Computed values

NiPtSi in Pnma was studied in DFT (r2SCAN), where its mean atoms-in-molecules (AIM) charge on Ni equals -0.05 e, its mean atoms-in-molecules (AIM) charge on Pt equals -1.19 e and its mean atoms-in-molecules (AIM) charge on Si equals 1.25 e.
MnLiFrS₂ in I-4m2, tetragonal was studied in r²SCAN+rVV10, where its E_hull equals 0.0 meV per atom, its mass density equals 4.80 g/cm³ and its DFT+SOC formation energy equals -1.404 eV per atom.
N_O in C₆H₃Cl₂OTl in P2₁/c, monoclinic was studied in r²SCAN+rVV10 with HSE06 band edges, where its number of unpaired spins in charge state 0 equals 1 and its number of unpaired spins in charge state -1 equals 0.00.
Al₈Cu₂Co in C2/m, monoclinic was studied in DFT (r2SCAN), where its CIELAB lightness L* equals 84, its colour parameter a* equals 1, its color parameter b* equals -1 and its C* equals 1.
SiP₂S₆ in R3, rhombohedral was studied in r²SCAN+rVV10, where its compression modulus equals 31 GPa.
Within DFT (r2SCAN), RhIrCr₂Nb₄ in P4/mmm, tetragonal ((1,1) superlattice) is found to have an atomic volume of 15.3 Å^3/atom.
Conduction electrons in CaFe2O4-type Y₂SrO₄ was studied in HSE06 + spin-orbit coupling, where its Seebeck coefficient at 900 K and a carrier concentration of 1e+18 cm⁻³ equals -612 uV/K, its Seebeck coefficient at 900 K and a carrier concentration of 1e+19 cm⁻³ equals -414 uV/K, its Seebeck coefficient at 900 K and a carrier concentration of 1e+20 cm⁻³ equals -222 uV/K and its Seebeck coefficient at 900 K and a carrier concentration of 1e+21 cm⁻³ equals -66 uV/K.
Within r²SCAN+rVV10, amorphous germanium-antimony-tellurium-selenium (31 at.% Ge, 23 at.% Sb, 21 at.% Te and 25 at.% Se) (remark: a learned potential made the glass) is found to have a harmonic phonon specific heat at 100 K of 0.196 kJ/(kg K), a harmonic phonon specific heat at 150 K of 0.225 kJ/(kg K), a harmonic phonon specific heat at 200 K of 0.238 kJ/(kg K), a harmonic phonon specific heat at 250 K of 0.244 kJ/(kg K), a harmonic phonon specific heat at room temperature of 0.248 kJ/(kg K) and a harmonic phonon specific heat at 400 K of 0.252 kJ/(kg K).
Within r²SCAN+rVV10, C₂₁H₁₂OS₂ in P2/c, monoclinic is found to have an E_hull of 214 meV per atom, a cohesive energy of 5.49 eV per atom and a mass density of 1.56 g/cm³.
Within hybrid DFT (HSE06), the (001) facet of ordered Sn₀.₂₅Ge₀.₅Si₀.₂₅ in I-42d, tetragonal (terminated by SnSi over 2 Ge, from the bulk band edges) is found to have a valence band maximum below the vacuum level of 4.62 eV.
Sc₄CSb₂ in I4/mmm, tetragonal was studied in DFT (r2SCAN), where its compression modulus equals 84 GPa.
PtMgTeO₆ in P321, trigonal was studied in hybrid DFT (HSE06), where its net spin moment equals 0.00 Bohr magnetons per atom.
Within DFT (r2SCAN), MnZn₃S₄ in P3m1, trigonal is found to have an electric field gradient Vzz at Mn of -0.56 ×10²¹ V/m², a Mn quadrupolar asymmetry parameter ηQ of 0.88, a modulus of the manganese nuclear quadrupole coupling e²Qq/h of 4.49 MHz and a Mn NQR frequency ν_NQR (highest line) of 1.21 MHz.
Within DFT (r2SCAN), In₃S₄ in Fd-3m, cubic is found to have an average on-site force constant of In of 96 N/m and an average on-site force constant of S of 80 N/m.
Experimentally, NiNa5O4 (Pbca) has a volume of 13.64 Å³/atom (diffraction). NiNa₅O₄ in Pbca, orthorhombic was studied in DFT (r2SCAN), where its atomic volume equals 14.0 Å^3/atom.
Within r²SCAN+rVV10, CuYCaTe₃ in P2₁/m, monoclinic is found to have a conduction-band effective mass along b of 0.25 mₑ, an electron effective mass along the a axis of 0.28 mₑ and an out-of-plane (⊥ ab) electron effective mass m* of 22 mₑ.
Holes in 3R beta-CuSCN was studied in r²SCAN + spin-orbit coupling, where its Seebeck coefficient at room temperature and a carrier concentration of 1e+18 cm⁻³ equals 550 uV/K, its Seebeck coefficient at room temperature and a carrier concentration of 1e+19 cm⁻³ equals 354 uV/K, its Seebeck coefficient at room temperature and a carrier concentration of 1e+20 cm⁻³ equals 175 uV/K and its Seebeck coefficient at room temperature and a carrier concentration of 1e+21 cm⁻³ equals 50 uV/K.
Within hybrid DFT (HSE06), natisite-type TiNa₂GeO₅ is found to have a computed largest eigenvalue gap in the neighborhood of the Fermi level of 5.372 eV and a computed gap between the highest occupied and lowest unoccupied levels of 5.372 eV.
CrF₆ in R-3, rhombohedral was studied in r²SCAN+rVV10, where its formation energy from the elements equals -2.17 eV per atom.
Within r²SCAN+rVV10, NiBa₂Sb₂ in Ibam, orthorhombic is found to have an unsigned on-site spin magnetic moment (Ni, w/ SOC) of 0.20 μ_B.
SrCs₂Br₃Cl in Immm, orthorhombic was studied in r²SCAN+rVV10, where its electric field gradient Vzz at Cs equals -2.80 ×10²¹ V/m², its Cs quadrupolar asymmetry parameter ηQ equals 0.16, its modulus of the cesium nuclear quadrupole coupling e²Qq/h equals 0.232 MHz, its Cs NQR frequency ν_NQR (highest line) equals 0.050 MHz, its electric field gradient Vzz at Sr equals -1.75 ×10²¹ V/m² and its Sr quadrupolar asymmetry parameter ηQ equals 0.45.
Within DFT (r2SCAN), Sr2Zn3 in Cmcm is found to have a computed energy gap of 0.00 eV.
InAuPd in Imma, orthorhombic (keeping the NiAuIn lattice) was studied in PET-OMat-S (machine-learned potential) (remark: without LO-TO splitting), where its ω_max(Γ) equals 278 cm^-1.
Pt₆MgLa₂B in R-3m, rhombohedral was studied in DFT (r2SCAN), where its computed energy gap equals 0.00 eV.
Within DD-RSH-CAM, Hᵢ in Cu₃La₃Sb₄ in I-43d, cubic is found to have an E(0/1+) - E_VBM of 0.32 eV and an E_CBM - E(0/1+) of 0.00 eV.
SnKCl₃ in R3c, rhombohedral was studied in r²SCAN + spin-orbit coupling, where its hole-band spin splitting equals 5 meV, its linear-in-k valence-band spin-splitting parameter equals 0.15 eV Å, its spin-orbit-induced spin splitting in the conduction band equals 90 meV and its spin-splitting coefficient α for conduction electrons equals 0.57 eV Å.
LaCuMgSe3 in P21/m was studied in r²SCAN + spin-orbit coupling (remark: The undoped crystal's own electrons and holes change the coefficient by 10 μV/K or more up to 10¹⁸ per cm³ at 900 K, and the second set's often at heavier doping and lower temperature too. Those values hang on the gap, and on giving electrons and holes the same relaxation time. r2SCAN usually makes a gap too narrow. HSE06 gives these bands a gap of 1.49 eV), where its S (undoped, τ ∝ 1/DOS, 600 K) equals -782 uV/K and its S (undoped, τ ∝ 1/DOS, 900 K) equals -532 uV/K.
V₁₂RaS₁₆ in Cm, monoclinic was studied in DFT (r2SCAN), where its unsigned on-site spin magnetic moment (V, w/ SOC) equals 1.81 μ_B.
AgYCa in I4mm, tetragonal was studied in DFT (r2SCAN), where its mean atoms-in-molecules (AIM) charge on Ca equals 1.22 e, its mean atoms-in-molecules (AIM) charge on Y equals 0.72 e and its mean atoms-in-molecules (AIM) charge on Ag equals -1.94 e.
NaFe(SO₄)F·2H₂O in P2₁/m, monoclinic was studied in r²SCAN+U, where its formation energy from the elements equals -1.62 eV per atom.
Within DFT (LDA), W3VSi4 in Pmmm is found to have a computed energy gap of 0.00 eV.
Within r²SCAN+U, alpha-Ni2P2O7 in P21/c is found to have a G-modulus of 67 GPa and a Young's modulus (Y) of 172 GPa.